composition, source, volume of the unit cell
"ZrV2 (Fd-3m, 24 atoms per cell, diffraction)", experimental, "411.7 Å³, or 17.15 Å³ per atom"
"Rb2Cr2O7 (P21/c, 44 atoms per cell, diffraction)", experimental, "801.5 Å³, or 18.22 Å³ per atom"
"H9C3NClO (P212121, 120 atoms per cell, 150 K, diffraction)", experimental, "1052 Å³, or 8.77 Å³ per atom"
"NiF2 (rutile, P42/mnm, Z = 2)", experimental, "66.66 Å³, or 11.11 Å³ per atom"